First-principles data

[GGA-PBEsol] Ta3Ir5 (space group Amm2): frequency of the lowest Γ-point optical mode (negative values denote imaginary frequencies) = 86.52 1/cm
[r2SCAN+U] CsLiNpBr5 (space group C2/c): cell volume per atom = 39.3 A^3/atom
[r²SCAN] tetragonal RuAl2Si (space group #129): density ρ = 5.48 g/cm^3, decomposition energy (negative if stable) = 182 meV per atom, cohesive energy E_c = 4.93 eV/atom, electronic density of states at the Fermi level N(E_F) = 0.19 per eV per atom
[GGA-PBE] monoclinic antimony telluride iodide (SbTeI) (space group #12): a-axis lattice constant = 15.063 Å, cell parameter along the b axis = 4.301 Å, length of lattice vector c = 9.827 Å, β = 131.48 deg [measured: a = 13.698, b = 4.229, c = 9.191 Å (monoclinic, single crystal, single-crystal XRD, on the paper's own axes)]